Calculations on 2H delafossite silver indium oxide (AgInO2) with PBEsol yield an entropy at 298.15 K of 107.60 J/(mol K).

With PBEsol, we obtain for lithium bifluoride (LiHF2) (space group R-3m) a softest optical mode frequency at q = 0 (negative if unstable) of 158.9 1/cm, an average linear thermal expansion coefficient at 300 K of 33.98 ppm/°C, a linear thermal expansion coefficient perpendicular to the c axis at 300 K of 45.80 ppm/°C, a c-axis coefficient of thermal expansion (CTE) at 300 K of 10.34 ppm/°C, a macroscopic Grüneisen parameter at 300 K of 1.493 and a heat capacity Cp at 300 K of 67.28 J/(mol K). Experiment gives it a heat capacity of 70.16 J/(mol K) (298.15 K, National Bureau of Standards evaluation of calorimetric data).

Calculations on LaMg2Pt2 (space group I4/mmm) (element: La) with PET-MAD, harmonic (on a structure that the potential relaxed and DFT didn't) yield an ω_upper/ω_lower of the lowest phonon gap (MLIP, 1 if none) of 1.06, a zero-point energy from a machine-learned potential of 27.8 meV/atom, a MLIP vibrational entropy S_vib at 298 K of 194.5 J/(mol K), a constant-volume heat capacity CV at 298 K (MLIP, harmonic approximation) of 117.5 J/(mol K), a La phonon band center (MLIP) of 88 1/cm and a MLIP-predicted per-axis RMS thermal displacement of La atoms at 298 K of 0.098 Å.

With PBEsol, we obtain for Na2HF (space group P4/mmm) an average linear thermal expansion coefficient at 300 K of 34.40 ppm/°C, a macroscopic Grüneisen parameter at 300 K of 1.463, a heat capacity Cp at 300 K of 81.84 J/(mol K) and an entropy at 298.15 K of 90.44 J/(mol K).

With LDA, we obtain for galena (PbS) (space group Fm-3m) an average linear thermal expansion coefficient at 300 K of 16.52 ppm/°C, a macroscopic Grüneisen parameter at 300 K of 2.019, a heat capacity Cp at 300 K of 49.62 J/(mol K) and an entropy at 298.15 K of 86.78 J/(mol K). In experiments on it, the linear thermal expansion coefficient is 19 10⁻⁶/K (cubic, single crystal), the Grüneisen parameter is 2 (NaCl type), the heat capacity is 49.5 J/(mol K) (298 K) and the standard entropy is 91.2 J/(mol K) (298.15 K, evaluated compilation).

With r²SCAN, quasi-harmonic to first order, at constant pressure, we obtain for half-Heusler ZrCoSb (space group F-43m) a Cp(300 K) from r2SCAN of 70.5 J/(mol K).

With PBEsol, harmonic, we obtain for CaPd2Ge2 (space group I4/mmm) (element: Ge) a top-to-bottom frequency ratio of the lowest-lying gap in the PBEsol phonon spectrum (1 when there is no gap) of 1.04, a ZPE (PBEsol) of 26.6 meV/atom, a vibrational entropy at 298 K (PBEsol) of 187.5 J/(mol K), an average Ge vibrational frequency (PBEsol) of 168 1/cm, a germanium mean force constant ⟨F⟩ calculated with PBEsol of 137 N/m and a DFT-PBEsol per-axis ⟨u²⟩^(1/2) of Ge at T = 0 K of 0.043 Å.

With PBEsol, quasi-harmonic to first order, at constant pressure, with the electrons' part, if any, we obtain for TaW3N (space group P4/nmm) a Cp at 300 K (PBEsol) of 111.5 J/(mol K).

Calculations on NaCl-type thorium mononitride with PBEsol with the coupling to phonons yield an electronic specific heat coefficient γ of 3.64 mJ/(mol K²). Experimentally, ThN (Fm-3m) has a Sommerfeld coefficient of 3.1 mJ/(mol K²).

With PET-OMAD-S (machine-learned potential), we obtain for 2H-zinc sulphide (ZnS) (10 GPa) an entropy at 298.15 K of 55.84 J/(mol K). In experiments on ZnS (sphalerite, F-43m) at ambient pressure, the standard entropy is 58.66 J/(mol K) (298.15 K).

With PBEsol, we obtain for CsCl-type ZrRu an average linear thermal expansion coefficient at 300 K of 6.416 ppm/°C, a macroscopic Grüneisen parameter at 300 K of 1.645, a heat capacity Cp at 300 K of 47.94 J/(mol K) and an entropy at 298.15 K of 63.34 J/(mol K).

Calculations on cubic cadmium sulphide (CdS) (space group F-43m) with PBEsol yield an average linear thermal expansion coefficient at 300 K of 3.708 ppm/°C, a macroscopic Grüneisen parameter at 300 K of 0.445, a heat capacity Cp at 300 K of 46.32 J/(mol K) and an entropy at 298.15 K of 72.50 J/(mol K). In the lab, CdS (P63mc) shows a Grüneisen parameter of 0.49 (298 K), a heat capacity of 47.38 J/(mol K) and a standard entropy of 17 cal/(mol K) (298.16 K). In the lab, CdS (phase not stated) shows a linear thermal expansion coefficient of 4.2 10⁻⁶/K (polycrystal, 300 K, pressed).

With PET-OMat, harmonic (on a structure that the potential relaxed and DFT didn't), we obtain for LaCo2H6 (space group P6/mmm) (element: H) an ω_upper/ω_lower of the lowest phonon gap (MLIP, 1 if none) of 2.28, a zero-point energy from a machine-learned potential of 146.8 meV/atom, a MLIP vibrational entropy S_vib at 298 K of 115.2 J/(mol K), a constant-volume heat capacity CV at 298 K (MLIP, harmonic approximation) of 98.1 J/(mol K), a H phonon band center (MLIP) of 1104 1/cm and a MLIP-predicted per-axis RMS thermal displacement of H atoms at 298 K of 0.143 Å.

With a learned potential, quasi-harmonic to first order, at constant pressure, on a structure that the potential relaxed and DFT didn't, we obtain for zinc orthovanadate (Zn3V2O8) (space group P2_1/c) a MLIP-predicted specific heat at constant pressure at 300 K of 247 J/(mol K).

Calculations on TlScSe2 (space group R-3m) with r²SCAN+rVV10, harmonic, at constant volume yield a constant-volume heat capacity at 298 K (r2SCAN, harmonic approximation) of 96.0 J/(mol K).

Calculations on RuIr (space group P-3m1) with PBEsol yield a softest optical mode frequency at q = 0 (negative if unstable) of 101.0 1/cm, an average linear thermal expansion coefficient at 300 K of 5.813 ppm/°C, a linear thermal expansion coefficient perpendicular to the c axis at 300 K of 5.168 ppm/°C, a c-axis coefficient of thermal expansion (CTE) at 300 K of 7.103 ppm/°C, a macroscopic Grüneisen parameter at 300 K of 2.229 and a heat capacity Cp at 300 K of 48.50 J/(mol K).

With PBEsol, we obtain for Al2AsP (space group P-4m2) an average linear thermal expansion coefficient at 300 K of 3.387 ppm/°C, a macroscopic Grüneisen parameter at 300 K of 0.492, a heat capacity Cp at 300 K of 85.68 J/(mol K) and an entropy at 298.15 K of 97.72 J/(mol K).

With r²SCAN+rVV10, harmonic, we obtain for Fr2PoI4Br2 (space group I4/mmm) an upper-to-lower edge frequency ratio of the lowest phonon band gap (r2SCAN, 1 if no gap) of 1.5, a zero-point vibrational energy (ZPVE) from the r2SCAN meta-GGA of 12.4 meV/atom and a r2SCAN vibrational entropy at 298 K of 524.7 J/(mol K).

With PBEsol with the coupling to phonons, we obtain for LiRhGa2 (space group Fm-3m) an electronic specific heat coefficient γ of 6.08 mJ/(mol K²). When it is measured, the Sommerfeld coefficient is 4.72 mJ/(mol K²).

Calculations on cubic perovskite potassium magnesium fluoride (KMgF3) with PBEsol yield an average linear thermal expansion coefficient at 300 K of 18.36 ppm/°C, a macroscopic Grüneisen parameter at 300 K of 1.450, a heat capacity Cp at 300 K of 110.35 J/(mol K) and an entropy at 298.15 K of 122.40 J/(mol K). In experiments on it, the Grüneisen parameter is 1.6.

With a learned potential, harmonic, at constant volume, on a structure that the potential relaxed and DFT didn't, we obtain for K2PtTe2 (space group Immm) (element: Te) a constant-volume heat capacity CV at 298 K (MLIP, harmonic approximation) of 121.5 J/(mol K).

With PBEsol, we obtain for TaMo3 (space group Cmmm) a softest optical mode frequency at q = 0 (negative if unstable) of 97.23 1/cm, an average linear thermal expansion coefficient at 300 K of 5.046 ppm/°C, a macroscopic Grüneisen parameter at 300 K of 1.611, a heat capacity Cp at 300 K of 95.24 J/(mol K) and an entropy at 298.15 K of 119.72 J/(mol K).

With PBEsol, harmonic, we obtain for La2Lu3Pd2Ag2 (space group I4/mmm) (element: La) a top-to-bottom frequency ratio of the lowest-lying gap in the PBEsol phonon spectrum (1 when there is no gap) of 1, a ZPE (PBEsol) of 15.0 meV/atom, a vibrational entropy at 298 K (PBEsol) of 453.6 J/(mol K), an average La vibrational frequency (PBEsol) of 62 1/cm, a lanthanum mean force constant ⟨F⟩ calculated with PBEsol of 35 N/m and a DFT-PBEsol per-axis ⟨u²⟩^(1/2) of La at T = 0 K of 0.0474 Å.

Calculations on NbSiAs (space group P4/nmm) with PBEsol, quasi-harmonic to first order, at constant pressure yield a Cp at 300 K (PBEsol) of 67.2 J/(mol K).

Calculations on HfScN2 (space group P4/mmm) with PET-OMAD-S (machine-learned potential) yield an average linear thermal expansion coefficient at 300 K of 6.555 ppm/°C, a macroscopic Grüneisen parameter at 300 K of 1.584, a heat capacity Cp at 300 K of 76.24 J/(mol K) and an entropy at 298.15 K of 69.56 J/(mol K).

With PET-OMAD-S (machine-learned potential), we obtain for NaZnP (space group P4/nmm) an entropy at 298.15 K of 97.26 J/(mol K).

With PET-OMAD-S (machine-learned potential), we obtain for B1 calcium sulfide (CaS) (2 GPa) an average linear thermal expansion coefficient at 300 K of 13.47 ppm/°C, a macroscopic Grüneisen parameter at 300 K of 1.508, a heat capacity Cp at 300 K of 46.58 J/(mol K) and an entropy at 298.15 K of 54.64 J/(mol K). In experiments on CaS (Fm-3m) at ambient pressure, the heat capacity is 47.4 J/(mol K) (single crystal, 298 K) and the standard entropy is 13.5 cal/(mol K) (crystalline solid, 298.15 K, low-temperature calorimetry). In experiments on CaS (rock salt, Fm-3m) at ambient pressure, the linear thermal expansion coefficient is 17 10⁻⁶/K (298 K).

Calculations on rock-salt NaBr (space group Fm-3m) with PBEsol yield an average linear thermal expansion coefficient at 300 K of 40.08 ppm/°C, a macroscopic Grüneisen parameter at 300 K of 1.679, a heat capacity Cp at 300 K of 51.52 J/(mol K) and an entropy at 298.15 K of 86.38 J/(mol K). Experiment gives it a linear thermal expansion coefficient of 42 10⁻⁶/K (rocksalt, 293 K), a Grüneisen parameter of 1.72 (NaCl structure, 298 K, thermal expansion data), a heat capacity of 51.38 J/(mol K) (298 K) and a standard entropy of 20.1 cal/(mol K) (298 K, heat capacity integration).

Calculations on Rb3LaF6 (space group R3) (temperature: 300) with PET-MAD, anharmonic (SCPH), at 300 K, on a structure that the potential relaxed and DFT didn't yield a MLIP-based SCPH volume V at T = 300 K of 23.03 Å3/atom and a MLP-based SCPH phonon entropy Sph at 300 K of 390 J/(mol K).

With PET-OMAD-S (machine-learned potential), we obtain for delafossite cuprous aluminate (CuAlO2) (space group R-3m) a softest optical mode frequency at q = 0 (negative if unstable) of 142.6 1/cm, an average linear thermal expansion coefficient at 300 K of 6.822 ppm/°C, a linear thermal expansion coefficient perpendicular to the c axis at 300 K of 10.69 ppm/°C, a c-axis coefficient of thermal expansion (CTE) at 300 K of -0.920 ppm/°C, a macroscopic Grüneisen parameter at 300 K of 1.178 and a heat capacity Cp at 300 K of 71.88 J/(mol K). In the lab, it shows a linear thermal expansion coefficient of 11 10⁻⁶/K (delafossite, along a), a linear thermal expansion coefficient of 11.2 10⁻⁶/K (delafossite, along a, 298 to 1273 K) and a linear thermal expansion coefficient of 4.1 10⁻⁶/K (delafossite, along c, 298 to 1273 K).

Calculations on LiMgN (space group F-43m) with PET-OMAD-S (machine-learned potential) yield a softest optical mode frequency at q = 0 (negative if unstable) of 440.8 1/cm, an average linear thermal expansion coefficient at 300 K of 13.33 ppm/°C, a macroscopic Grüneisen parameter at 300 K of 1.375, a heat capacity Cp at 300 K of 55.59 J/(mol K) and an entropy at 298.15 K of 42.09 J/(mol K).

Calculations on AlB2-type ScB2 (space group P6/mmm) with PET-OMAD-S (machine-learned potential) yield a softest optical mode frequency at q = 0 (negative if unstable) of 414.2 1/cm, an average linear thermal expansion coefficient at 300 K of 5.624 ppm/°C, a linear thermal expansion coefficient perpendicular to the c axis at 300 K of 1.704 ppm/°C, a c-axis coefficient of thermal expansion (CTE) at 300 K of 13.47 ppm/°C, a macroscopic Grüneisen parameter at 300 K of 1.070 and a heat capacity Cp at 300 K of 49.47 J/(mol K). In the lab, ScB2 (P6/mmm) shows a linear thermal expansion coefficient of 7.1 10⁻⁶/K (293 to 873 K, average over directions) and a linear thermal expansion coefficient of 7.6 10⁻⁶/K (AlB2 type, along c, 293 to 873 K, X-ray diffraction).